Computed values

Calculations on PbC2O4 (lead(II) oxalate) in C2/c, monoclinic (on the lattice of SnC2O4) with M11 yield a calculated bandgap energy of 9.76 eV.

Calculations on NbLa4Se2S in Fmmm, orthorhombic (on the lattice of La4SbSe2S) with r²SCAN yield an average nearest-neighbor distance of 3.036 Å and a mean Nb-site bond distance (CN = 6) of 3.069 Å.

Calculations on Sc4MnMgS8 in R3m, rhombohedral with r²SCAN yield an electron DOS effective mass of 1.6 m₀, an effective density of states for electrons at T = 300 K of 4.9e+19 cm⁻³, an E(next same-spin CB) − E(lowest CB) of 0.00 eV, a hole effective mass of 14 m₀, an effective hole mass for density of states calculations of 12 m₀ and a NV (300 K) of 1.1e+21 cm⁻³.

Calculations on In2MnCsCl5 in I4/mcm, tetragonal with r²SCAN+U+rVV10 yield an AFM ordering temperature (TN) of 3.9 K, a T_MFA of 5.4 K, a paramagnetic Curie–Weiss temperature of -5.4 K, a magnon energy bandwidth of 0.56 meV, a maximum spin-wave velocity of 0.37 km/s and a slowest spin-wave velocity vsw of 0.29 km/s.

With r²SCAN+rVV10, we obtain for niobium trisulphide-HP (at 600 K) (remark: metallic, and in good metals electrons carry most of the heat; the lattice part leaves out scattering by electrons, so may be too high) a phonon thermal conductivity along the a axis of 0.94 W/m-K, a lattice thermal conductivity along the b axis of 8.4 W/m-K and a c-axis phonon thermal conductivity kph of 1.6 W/m-K.

Calculations on Nd3MnSi5 in P-62m with r²SCAN yield a formation energy of -0.69 eV per atom.

Calculations on BaRuO4Br in C2/m with r²SCAN shifted to the HSE06 gap yield a calculated onset–gap separation (E_onset − E_gap) of 0.09 eV, a direct absorption edge (α = 10 μm⁻¹) of 1.56 eV, a direct contribution to the absorption coefficient at 589 nm of 8.6 per μm and an ideal PCE at 0.5 μm absorber thickness (direct transitions only) of 22.6 %.

With RPA+ on HSE06's orbitals, we obtain for silver interstitial migration in HfZrO4 (hafnium zirconate) (ordered ferroelectric, q = +1) (remark: this method missed its lab check) an energy barrier to migration along [1 0 0] of 1.26 eV.

Calculations on Cd2Ba2As3 in C2/m, monoclinic with r²SCAN+rVV10 yield an E_hull of 0.0 meV per atom, a crystal binding energy relative to isolated atoms of 3.30 eV per atom and a volumetric mass density of 6.00 g/cm3.

With r²SCAN, we obtain for Ta2Ti3C4 in C2/m, monoclinic a formation energy of -0.89 eV per atom.

Calculations on rhombohedral perovskite lanthanum aluminium oxide (-1.6% uniaxial strain along [0001]) with PBEsol+D3 yield a calculated minimum direct band gap of 3.748 eV. When unstrained LaAlO3 (perovskite, R-3c) is measured, the band gap is 5.6 eV.

Calculations on W2NbTaB2 in Pm, monoclinic with HSE06 yield a calculated bandgap energy of 0.00 eV.

With LDA, we obtain for ZrTiO4 (zirconium titanate) in Pmmm, orthorhombic (-2.4% uniaxial strain along [010]) a calculated minimum direct band gap of 1.780 eV. Measurements on unstrained ZrTiO4 (alloy, Pbcn) find a band gap of 3.65 eV (diffuse reflectance at room temperature).

With SOGGA, we obtain for Zn3TiSc2 in P4/mmm, tetragonal (remark: doubtful: it includes the strain energy of another functional's geometry) a formation energy of -0.29 eV per atom.

Calculations on PdBi2O4 in P4/ncc, tetragonal with r²SCAN yield a volume per atom of 15.9 Å³ per atom. As measured, it has a volume of 15.68 Å³/atom (diffraction).

Calculations on GaLaAs2 in Cmc21, orthorhombic with r²SCAN yield an electronic contribution to the dielectric constant of 14.91, a frequency of the lowest-lying optic mode at the zone centre of 44 cm⁻¹, a maximum zone-center phonon frequency with LO-TO splitting of 286 cm⁻¹ and an average frequency of the IR-active modes of 92 cm⁻¹.

Calculations on AlZn6Mn2 in Fmmm, orthorhombic with r²SCAN yield a net magnetization of 0.00 Bohr magnetons per atom.

Calculations on Pb4Pt2BaNa in Amm2, orthorhombic with r²SCAN yield a shortest Pt–Pb bond length of 2.85 Å, a shortest Na–Pt bond length of 3.22 Å and a shortest Ba–Pt bond length of 3.25 Å.

Calculations on In3LiRh2Y3 in P-62m, hexagonal with PET-OMAD-S (machine-learned potential) yield a c44 of 50.79 GPa, a VRH Poisson's ratio of 0.299, a polycrystalline longitudinal elastic wave velocity vl of 4.135 km/s, a polycrystalline shear wave velocity of 2.213 km/s and a Debye temperature from elastic constants of 268.5 K.

With r²SCAN+U, we obtain for pyroxene MnSrGe2O6 (at 600 K) a lattice contribution to the thermal conductivity along a within one grain of size 100 nm of 2.1 W/m-K, a lattice thermal conductivity along the b axis within a single 100 nm grain of 1.8 W/m-K and a grain-interior phonon thermal conductivity parallel to c at 100 nm grain size of 2.4 W/m-K.

Calculations on In3Tl2KBr6 in C2/m, monoclinic with r²SCAN+rVV10 yield a Vzz at the K nucleus of 1.07 ×10²¹ V/m², an electric field gradient asymmetry η at the potassium nucleus of 0.96, a K quadrupolar coupling constant CQ (absolute value) of 1.57 MHz, a highest zero-field quadrupole resonance frequency of the K nuclei of 0.894 MHz, a Vzz at the Tl nucleus of 7.17 ×10²¹ V/m² and an electric field gradient asymmetry η at the thallium nucleus of 0.32.

With r²SCAN with spin–orbit coupling, we obtain for electrons in BaGa2O4 in P6322 a 300 K Seebeck coefficient when doped to 1e+18 carriers per cubic centimeter of -371 μV/K, a 300 K Seebeck coefficient when doped to 1e+19 carriers per cubic centimeter of -184 μV/K and a 300 K Seebeck coefficient when doped to 1e+20 carriers per cubic centimeter of -54 μV/K.

With r²SCAN, we obtain for an YCu5 contact to GaN(0001) an areal energy density of the interface of 1.04 J/m².

With r²SCAN, we obtain for SnAu2Mg3(100) in P4/mmm, tetragonal (Au2Sn termination above 3 Mg) a workfunction of 4.50 eV.

Calculations on IrSbAs in P21/c, monoclinic with r²SCAN yield a Vzz at the Sb nucleus of 13.6 ×10²¹ V/m², an electric field gradient asymmetry η at the antimony nucleus of 0.85, a Sb quadrupolar coupling constant CQ (absolute value) of 178 MHz, a highest zero-field quadrupole resonance frequency of the Sb nuclei of 48.2 MHz, a Vzz at the As nucleus of -11.8 ×10²¹ V/m² and an electric field gradient asymmetry η at the arsenic nucleus of 0.67.

Calculations on holes in LaGaF6 in Fm-3m with r²SCAN with spin–orbit coupling (remark: The holes are so heavy that they may hop rather than move in bands, which the calculation assumes) yield a 900 K Seebeck coefficient when doped to 1e+18 carriers per cubic centimeter of 933 μV/K, a 900 K Seebeck coefficient when doped to 1e+19 carriers per cubic centimeter of 735 μV/K, a 900 K Seebeck coefficient when doped to 1e+20 carriers per cubic centimeter of 536 μV/K and a 900 K Seebeck coefficient when doped to 1e+21 carriers per cubic centimeter of 338 μV/K.

Calculations on SmRb3P2S8 in P21, monoclinic with r²SCAN+rVV10 and r²SCAN yield a largest longitudinal piezoelectric stress constant of 0.17 C/m2, an effective d33 along the optimum direction of 3.1 pC/N, an absolute hydrostatic piezoelectric constant dh of 1.5 pC/N, a maximum g33 over all directions of 42.5 mV m/N, a highest thickness coupling coefficient k_t² of 0.7 % and a peak electromechanical coupling k² of the shear thickness mode of 0.4 %.

With r²SCAN+rVV10, we obtain for Cr3C(001)/V2O5(001) a shortest nearest-neighbour distance across the interface of 1.86 Å and an interface dipole of -2.64 eV.

With r²SCAN, we obtain for M'-ytterbium orthotantalate (at 300 K) a Λ_median of heat-carrying phonons of 23 nm, a median vg (heat carriers) of 2.6 km/s and a median τ of heat-carrying phonons of 8.5 ps.

Calculations on Al5N2P2As in R3m, rhombohedral (-1% uniaxial strain along [1-100]) with PET-OMat-S (machine-learned potential) yield a min. optical phonon freq. at Γ (imag. as negative) of 49.54 cm⁻¹.

With r²SCAN+rVV10, we obtain for Ag2SiTe3 in Cmc21, orthorhombic an electron DOS effective mass of 0.37 m₀, an effective density of states for electrons at T = 300 K of 5.6e+18 cm⁻³, an energy offset of the second conduction band from the first of 0.30 eV, a hole effective mass of 0.58 m₀, an effective hole mass for density of states calculations of 0.95 m₀ and a NV (300 K) of 2.3e+19 cm⁻³.

With r²SCAN, we obtain for Ti3Ru2Au in P4/mmm a mean atoms-in-molecules (AIM) charge on Ti of 1.43 e, a mean atoms-in-molecules (AIM) charge on Ru of -1.51 e and a mean atoms-in-molecules (AIM) charge on Au of -1.27 e.